Simulation summary

Calculations on K$_{4}$MnMo$_{3}$O$_{12}$ (P$\bar{1}$, no. 2) with r²SCAN+U shifted to the HSE06 gap yield a long-wavelength limit of the optical refractive index n$_{∞}$ of 1.81, an optical permittivity ε$_{opt}$ of 3.26, an index of refraction n for 589 nm light of 1.85, a zero-frequency electronic birefringence Δn(0) of 0.012, an optical anisotropy Δn (589 nm) of 0.015 and an Abbe number of 26. With r²SCAN+U shifted to the HSE06 gap, we obtain for Co$_{2}$MgNa$_{3}$O$_{6}$ (C2, no. 5) a long-wavelength limit of the optical refractive index n$_{∞}$ of 2.17, an optical permittivity ε$_{opt}$ of 4.69, an index of refraction n for 589 nm light of 2.31, a zero-frequency electronic birefringence Δn(0) of 0.244, an optical anisotropy Δn (589 nm) of 0.313 and an Abbe number of 8.9. With r²SCAN shifted to the HSE06 gap, we obtain for BaO$_{2}$Pt (Cmcm, no. 63) a long-wavelength limit of the optical refractive index n$_{∞}$ of 2.28, an optical permittivity ε$_{opt}$ of 5.19, an index of refraction n for 589 nm light of 2.48, a zero-frequency electronic birefringence Δn(0) of 0.397, an optical anisotropy Δn (589 nm) of 0.730 and a lowest photon energy with direct absorption coefficient α$_{dir}$ ≥ 1 μm⁻¹ of 1.89 eV. With r²SCAN+rVV10 shifted to the HSE06 gap, we obtain for C5H7ClNO4PZn (P21/c) a long-wavelength limit of the optical refractive index n$_{∞}$ of 1.68, an optical permittivity ε$_{opt}$ of 2.82, an index of refraction n for 589 nm light of 1.71, a zero-frequency electronic birefringence Δn(0) of 0.182, an optical anisotropy Δn (589 nm) of 0.196 and an Abbe number of 35. Calculations on C11H10ClNO2S (P-1) with r²SCAN+rVV10 shifted to the HSE06 gap yield a long-wavelength limit of the optical refractive index n$_{∞}$ of 1.75, an optical permittivity ε$_{opt}$ of 3.07, an index of refraction n for 589 nm light of 1.79, a zero-frequency electronic birefringence Δn(0) of 0.324, an optical anisotropy Δn (589 nm) of 0.357 and an Abbe number of 27. With r²SCAN+U shifted to the HSE06 gap, we obtain for F$_{4}$FeRb (Pmmn, no. 59) a long-wavelength limit of the optical refractive index n$_{∞}$ of 1.52, an optical permittivity ε$_{opt}$ of 2.32, an index of refraction n for 589 nm light of 1.54, a zero-frequency electronic birefringence Δn(0) of 0.038, an optical anisotropy Δn (589 nm) of 0.041 and an Abbe number of 43. With r²SCAN+rVV10 shifted to the HSE06 gap, we obtain for Br$_{2}$FIn (C2/m, no. 12) a long-wavelength limit of the optical refractive index n$_{∞}$ of 1.81, an optical permittivity ε$_{opt}$ of 3.28, an index of refraction n for 589 nm light of 1.86, a zero-frequency electronic birefringence Δn(0) of 0.125, an optical anisotropy Δn (589 nm) of 0.139 and an Abbe number of 25. With r²SCAN+rVV10 shifted to the HSE06 gap, we obtain for Br$_{2}$Cs$_{2}$F$_{4}$Zr (I4/mmm, no. 139) a long-wavelength limit of the optical refractive index n$_{∞}$ of 1.66, an optical permittivity ε$_{opt}$ of 2.75, an index of refraction n for 589 nm light of 1.68, a zero-frequency electronic birefringence Δn(0) of 0.095, an optical anisotropy Δn (589 nm) of 0.109 and an Abbe number of 42. Calculations on NbO$_{8}$Se$_{2}$Y (Cmce, no. 64) with r²SCAN shifted to the HSE06 gap yield a long-wavelength limit of the optical refractive index n$_{∞}$ of 2.01, an optical permittivity ε$_{opt}$ of 4.04, an index of refraction n for 589 nm light of 2.06, a zero-frequency electronic birefringence Δn(0) of 0.206, an optical anisotropy Δn (589 nm) of 0.234 and an Abbe number of 29. With r²SCAN shifted to the HSE06 gap, we obtain for GeS (P2$_{1}$2$_{1}$2$_{1}$, no. 19) a long-wavelength limit of the optical refractive index n$_{∞}$ of 3.01, an optical permittivity ε$_{opt}$ of 9.09, an index of refraction n for 589 nm light of 3.48, a zero-frequency electronic birefringence Δn(0) of 0.027, an optical anisotropy Δn (589 nm) of 0.127 and a lowest photon energy with direct absorption coefficient α$_{dir}$ ≥ 1 μm⁻¹ of 1.91 eV. When GeS (Pnma) is measured, the refractive index is 3.267 (at 589 nm) and the electronic permittivity is 14.8 (along c). Calculations on HLaO$_{2}$ (P2$_{1}$/m, no. 11) with r²SCAN shifted to the HSE06 gap yield a long-wavelength limit of the optical refractive index n$_{∞}$ of 1.86, an optical permittivity ε$_{opt}$ of 3.46, an index of refraction n for 589 nm light of 1.89, a zero-frequency electronic birefringence Δn(0) of 0.045, an optical anisotropy Δn (589 nm) of 0.047 and an Abbe number of 43. Measurements on HLaO2 (P21/m) find a refractive index of 1.798 (at 589 nm) and a size of the birefringence of 0.006 (at 589 nm). With r²SCAN+U shifted to the HSE06 gap, we obtain for MnTiO3 (Pnma) a long-wavelength limit of the optical refractive index n$_{∞}$ of 2.37, an optical permittivity ε$_{opt}$ of 5.60, an index of refraction n for 589 nm light of 2.51, a zero-frequency electronic birefringence Δn(0) of 0.042, an optical anisotropy Δn (589 nm) of 0.055 and an Abbe number of 11. Experimentally, MnTiO3 (pyrophanite) has a refractive index of 2.48 (at 589 nm, anisotropic crystal). Experimentally, MnTiO3 (pyrophanite, R-3) has a size of the birefringence of 0.27 (at 589 nm). Calculations on Li2UPuBr8 (P2/m) with r²SCAN+U shifted to the HSE06 gap yield a long-wavelength limit of the optical refractive index n$_{∞}$ of 1.87, an optical permittivity ε$_{opt}$ of 3.48, an index of refraction n for 589 nm light of 1.84, a zero-frequency electronic birefringence Δn(0) of 0.118, an optical anisotropy Δn (589 nm) of 0.095 and a lowest photon energy with direct absorption coefficient α$_{dir}$ ≥ 1 μm⁻¹ of 1.68 eV. With r²SCAN+U shifted to the HSE06 gap, we obtain for Ba$_{2}$Cr$_{2}$CuF$_{14}$Mg (C2/c, no. 15) a long-wavelength limit of the optical refractive index n$_{∞}$ of 1.53, an optical permittivity ε$_{opt}$ of 2.33, an index of refraction n for 589 nm light of 1.54, a zero-frequency electronic birefringence Δn(0) of 0.011, an optical anisotropy Δn (589 nm) of 0.012 and an Abbe number of 77. With r²SCAN shifted to the HSE06 gap, we obtain for H$_{3}$K$_{2}$Rb (Immm, no. 71) a long-wavelength limit of the optical refractive index n$_{∞}$ of 1.59, an optical permittivity ε$_{opt}$ of 2.52, an index of refraction n for 589 nm light of 1.63, a zero-frequency electronic birefringence Δn(0) of 0.001, an optical anisotropy Δn (589 nm) of 0.001 and an Abbe number of 18. Calculations on Br$_{8}$K$_{6}$V (Fm$\bar{3}$m, no. 225) with r²SCAN+U+rVV10 shifted to the HSE06 gap yield a long-wavelength limit of the optical refractive index n$_{∞}$ of 1.62, an optical permittivity ε$_{opt}$ of 2.62, an index of refraction n for 589 nm light of 1.64, an Abbe number of 38, a lowest photon energy with direct absorption coefficient α$_{dir}$ ≥ 1 μm⁻¹ of 5.83 eV and a calculated absorption onset energy minus bandgap of 1.89 eV. With r²SCAN+rVV10 shifted to the HSE06 gap, we obtain for Cu(O2)F3 (P2/m) a long-wavelength limit of the optical refractive index n$_{∞}$ of 2.99, an optical permittivity ε$_{opt}$ of 8.94, a zero-frequency electronic birefringence Δn(0) of 1.317, an optical anisotropy Δn (589 nm) of 2.834, a lowest photon energy with direct absorption coefficient α$_{dir}$ ≥ 1 μm⁻¹ of 0.88 eV and a calculated absorption onset energy minus bandgap of 0.01 eV. With r²SCAN+rVV10 shifted to the HSE06 gap, we obtain for C$_{11}$H$_{14}$ClNOS (P2$_{1}$, no. 4) a long-wavelength limit of the optical refractive index n$_{∞}$ of 1.79, an optical permittivity ε$_{opt}$ of 3.21, an index of refraction n for 589 nm light of 1.86, a zero-frequency electronic birefringence Δn(0) of 0.410, an optical anisotropy Δn (589 nm) of 0.524 and an Abbe number of 13. With r²SCAN shifted to the HSE06 gap, we obtain for Ba$_{3}$O$_{16}$PbS$_{4}$ (Pm, no. 6) a long-wavelength limit of the optical refractive index n$_{∞}$ of 1.72, an optical permittivity ε$_{opt}$ of 2.96, an index of refraction n for 589 nm light of 1.74, a zero-frequency electronic birefringence Δn(0) of 0.020, an optical anisotropy Δn (589 nm) of 0.021 and an Abbe number of 63. Calculations on Br$_{6}$CdCeK (P$\bar{3}$1c, no. 163) with r²SCAN+U shifted to the HSE06 gap yield a long-wavelength limit of the optical refractive index n$_{∞}$ of 1.70, an optical permittivity ε$_{opt}$ of 2.88, an index of refraction n for 589 nm light of 1.72, a zero-frequency electronic birefringence Δn(0) of 0.022, an optical anisotropy Δn (589 nm) of 0.025 and an Abbe number of 40. Calculations on Br$_{6}$CaLaTl (P$\bar{3}$1c, no. 163) with r²SCAN+rVV10 shifted to the HSE06 gap yield a long-wavelength limit of the optical refractive index n$_{∞}$ of 1.82, an optical permittivity ε$_{opt}$ of 3.33, an index of refraction n for 589 nm light of 1.87, a zero-frequency electronic birefringence Δn(0) of 0.021, an optical anisotropy Δn (589 nm) of 0.022 and an Abbe number of 28. Calculations on Ba$_{3}$O$_{9}$Ru$_{2}$Zn (P$\bar{3}$m1, no. 164) with r²SCAN shifted to the HSE06 gap yield a long-wavelength limit of the optical refractive index n$_{∞}$ of 2.54, an optical permittivity ε$_{opt}$ of 6.44, an index of refraction n for 589 nm light of 2.81, a zero-frequency electronic birefringence Δn(0) of 0.014, an optical anisotropy Δn (589 nm) of 0.040 and a lowest photon energy with direct absorption coefficient α$_{dir}$ ≥ 1 μm⁻¹ of 2.80 eV. Calculations on CoCr2GeO6 (R3) with r²SCAN+U shifted to the HSE06 gap yield a long-wavelength limit of the optical refractive index n$_{∞}$ of 2.14, an optical permittivity ε$_{opt}$ of 4.57, an index of refraction n for 589 nm light of 2.20, a zero-frequency electronic birefringence Δn(0) of 0.001, an optical anisotropy Δn (589 nm) of 0.004 and an Abbe number of 25. Calculations on Co$_{4}$Cu$_{3}$O$_{12}$Tl (Im$\bar{3}$, no. 204) with r²SCAN+U shifted to the HSE06 gap yield a long-wavelength limit of the optical refractive index n$_{∞}$ of 2.89, an optical permittivity ε$_{opt}$ of 8.35, an index of refraction n for 589 nm light of 3.35, a lowest photon energy with direct absorption coefficient α$_{dir}$ ≥ 1 μm⁻¹ of 1.99 eV, a calculated absorption onset energy minus bandgap of 0.04 eV and a lowest photon energy with direct absorption coefficient α$_{dir}$ ≥ 10 μm⁻¹ of 2.63 eV.